Computed values

Compound  Space group  Case  Method  Remark  Result  lab value
ZnAl2O4 spinel  -  -  PBEsol+D3(BJ)  -  calculated min. direct gap 3.979 eV  -
Cs2OsO2F4  C2/m, No. 12  -  DFT (r2SCAN)  -  calculated min. direct gap 1.651 eV  -
tungsten molybdenum selenide (W2MoSe6)  P-6m2, No. 187  at 1 GPa  HSE06+D3  -  calculated min. direct gap 1.814 eV; m_h* (harmonic average over directions) 0.832 m_e  -
ordered Mg0.75Cd0.25S0.25Se0.25Te0.5  Cm, No. 8  -  r²SCAN0+SOC  -  calculated min. direct gap 3.169 eV  -
ZnSnP2  P-4m2  at 8 GPa  evGW0@r²SCAN  -  calculated min. direct gap 1.723 eV  ZnSnP2 (chalcopyrite, I-42d): band gap = 1.45 eV (300 K, direct, undoped)
bismuth phosphide (BiP5)  Cm, No. 8  -  rev-vdW-DF2  doubtful: the gap is so narrow that the bands may be crossed or inverted  calculated min. direct gap 0.530 eV  -
Sr2GeO4  Fddd, No. 70  +1.6% uniaxial strain along [100]  TM  -  calculated min. direct gap 3.510 eV  -
ordered Mg0.5Cd0.5GeP2  I-4, No. 82  on the lattice of MgCdSi2P4  DFT-LDA  -  calculated min. direct gap 1.203 eV  -
KCd4Sb3  P4/mmm  -  LC-ωPBE  -  calculated min. direct gap 4.162 eV  -
RbLiTeO4  I-4, No. 82  -  DD-PBE0  -  calculated min. direct gap 7.290 eV  -
Al2NP  Pmc21, No. 26  -1% biaxial strain in the (010) plane  MN12-L  -  calculated min. direct gap 1.431 eV  -
Mg2PbSiPAs3  P1, No. 1  -  DFT-LDA  -  calculated min. direct gap 0.670 eV  -
lead tin sulfide (PbSnS2)  -  thin (10-10)-oriented layer, about 8 Å thick ({211} on the underlying cubic axes), with Sr for the outermost Pb  hybrid DFT (HSE06)  -  calculated min. direct gap 0.928 eV  -
Ruddlesden-Popper K3Zn2F7  -  +2.4% biaxial strain in the (100) plane  r²SCAN50  -  calculated min. direct gap 11.86 eV  -
ordered Mg0.5Zn0.5SiSb1.5P0.5  P1, No. 1  +1.6% uniaxial strain along [001]  DFT (PBEsol)  -  calculated min. direct gap 0.669 eV  -
BaSrInAsO6  F-43m, No. 216  -  r²SCAN+D3(BJ)-ATM  -  calculated min. direct gap 0.994 eV  -
tungsten molybdenum sulfide (W2MoS6)  Cm, No. 8  +1.2% biaxial strain in the (001) plane  HSE06+D3(BJ)  -  calculated min. direct gap 2.000 eV; strain energy per atom 2.686 meV per atom; half-trace of the in-plane stress tensor (compression negative) 2.094 GPa  -
Ir4As4TeSe3  R3  -  HISS  -  calculated min. direct gap 2.762 eV  -
MgGeN2  P3m1, No. 156  -3% uniaxial strain along [0001]  DFT (r2SCAN)  -  calculated min. direct gap 0.602 eV  MgGeN2 (Pna21): band gap = 4.28 eV (film, optical transmittance)
aluminum bismuth telluride (AlBiTe)  Pnma, No. 62  -  hybrid DFT (HSE06)  -  calculated min. direct gap 1.284 eV  -
AsAt3  R-3, No. 148  at 6 GPa  B1WC  -  calculated min. direct gap 1.933 eV  -
Lu3GaAlN5  I4mm  -  hybrid DFT (HSE06)  -  calculated min. direct gap 1.197 eV; m_h* (harmonic average over directions) 0.327 m_e  -
W2MoS5Te  P3m1  -  DFT-LDA  -  calculated min. direct gap 0.993 eV  -
K2Ga2GeO6  C2/m  at 9 GPa  DFT (PBEsol)  -  calculated min. direct gap 4.050 eV  -
Ga3Al4P6As  R3m, No. 160  +1.2% biaxial strain in the (0001) plane  DFT (PBEsol)  -  calculated min. direct gap 1.351 eV  -
rock-salt BaO  Fm-3m  +2.4% biaxial strain in the (001) plane, other dimensions held  hybrid DFT (HSE06)  -  calculated min. direct gap 3.275 eV  unstrained BaO (NaCl type, Fm-3m): smallest direct gap = 3.98 eV (single crystal, 2 K, direct gap at X point)
sodium lithium antimonide (Na2LiSb)  F-43m, No. 216  -  hybrid DFT (HSE06)  -  calculated min. direct gap 1.637 eV; m_h* (harmonic average over directions) 0.265 m_e; Hill shear modulus 14.00 GPa; Young's modulus (Voigt–Reuss–Hill average) 35.75 GPa; stiffness matrix element C11 37.20 GPa; stiffness matrix element C12 21.45 GPa  -
La2Te2S  R-3m  -  HSE06+D3(BJ)  -  calculated min. direct gap 1.517 eV  -
Al2B3P4Sb  R3m, No. 160  -  DFT (r2SCAN)  -  calculated min. direct gap 1.192 eV  -
PoSe2  R-3m, No. 166  -  TASK  -  calculated min. direct gap 0.886 eV  -
yttrium copper tin selenide (Y3CuSnSe7)  P63, No. 173  -  DD-RSH-CAM  -  calculated min. direct gap 2.315 eV  -
zirconium sulfide (ZrS2)  R-3m, No. 166  -  HISS  -  calculated min. direct gap 3.055 eV; m_h* (harmonic average over directions) 0.796 m_e  -